SrLaCuS3 (alloy, Pnma, Z = 4, 295 K, powder X-ray diffraction) by measurement -> volume of the conventional unit cell 534.3 Å³, or 22.26 Å³ per atom
PuP (Fm-3m, 8 atoms per cell, X-ray diffraction) by measurement -> volume of the conventional unit cell 181.7 Å³, or 22.71 Å³ per atom
RbEr2Cu3Se5 (Cmcm, 44 atoms per cell, diffraction) by measurement -> volume of the conventional unit cell 1006 Å³, or 22.87 Å³ per atom
LiFe2F6 (P42nm, Z = 2, diffraction) by measurement -> volume of the conventional unit cell 204.1 Å³, or 11.34 Å³ per atom
Ag3IN2O6 (P212121, Z = 4, diffraction) by measurement -> volume of the conventional unit cell 738 Å³, or 15.38 Å³ per atom
GeBi2Te4 (R-3m, hexagonal axes, Z = 3, 300 K, powder XRD) by measurement -> volume of the conventional unit cell 665.6 Å³, or 31.69 Å³ per atom
SrF2 (Fm-3m, 12 atoms per cell, diffraction) by measurement -> volume of the conventional unit cell 186.5 Å³, or 15.54 Å³ per atom
MgHPO3(H2O)6 (R3, hexagonal axes, Z = 3, hexagonal setting) by measurement -> volume of the conventional unit cell 614.5 Å³, or 8.53 Å³ per atom
RbH (NaCl type (B1), Fm-3m, Z = 4) by measurement -> volume of the conventional unit cell 220.3 Å³, or 27.54 Å³ per atom
LiTiPO5 (P-1, 32 atoms per cell, diffraction) by measurement -> volume of the conventional unit cell 349.1 Å³, or 10.91 Å³ per atom
FeB (Pnma, 8 atoms per cell, diffraction) by measurement -> volume of the conventional unit cell 65.61 Å³, or 8.20 Å³ per atom
NaAgH4C5O7 (Pbcm, 72 atoms per cell, 293 K, diffraction) by measurement -> volume of the conventional unit cell 802.1 Å³, or 11.14 Å³ per atom
PrTi2Al20 (Fd-3m, 184 atoms per cell, 298 K, diffraction) by measurement -> volume of the conventional unit cell 3193 Å³, or 17.35 Å³ per atom
PH4I (tetragonal, P4/nmm, Z = 2) by measurement -> volume of the conventional unit cell 186.8 Å³, or 15.57 Å³ per atom
HoB4 (UB4 type, P4/mbm, 20 atoms per cell) by measurement -> volume of the conventional unit cell 201.3 Å³, or 10.06 Å³ per atom
H4SO5 (P21/c, 40 atoms per cell, 160 K, diffraction) by measurement -> volume of the conventional unit cell 385.3 Å³, or 9.63 Å³ per atom
TiMn2 (C14, P63/mmc, 12 atoms per cell) by measurement -> volume of the conventional unit cell 159.6 Å³, or 13.30 Å³ per atom
CaFe5O7 (Cmcm, Z = 4, diffraction) by measurement -> volume of the conventional unit cell 550.6 Å³, or 10.59 Å³ per atom
Lu3Ru4Ge13 (Pr3Rh4Sn13 type, Pm-3n, 40 atoms per cell) by measurement -> volume of the conventional unit cell 707.8 Å³, or 17.70 Å³ per atom
NbO2 (I41/a, 96 atoms per cell, diffraction) by measurement -> volume of the conventional unit cell 1121 Å³, or 11.68 Å³ per atom
C3H4O4N4 (C2/m, Z = 4, 294 K, diffraction) by measurement -> volume of the conventional unit cell 581.2 Å³, or 9.69 Å³ per atom
Gd2O3 (I213, Z = 16, diffraction) by measurement -> volume of the conventional unit cell 1256 Å³, or 15.70 Å³ per atom
Rb2LiCoF6 (12L elpasolite, Cs2NaCrF6 type, R-3m, hexagonal axes, Z = 6) by measurement -> volume of the conventional unit cell 847.9 Å³, or 14.13 Å³ per atom
CuGaS2 (chalcopyrite, I-42d, Z = 4, 298 K) by measurement -> volume of the conventional unit cell 299.5 Å³, or 18.72 Å³ per atom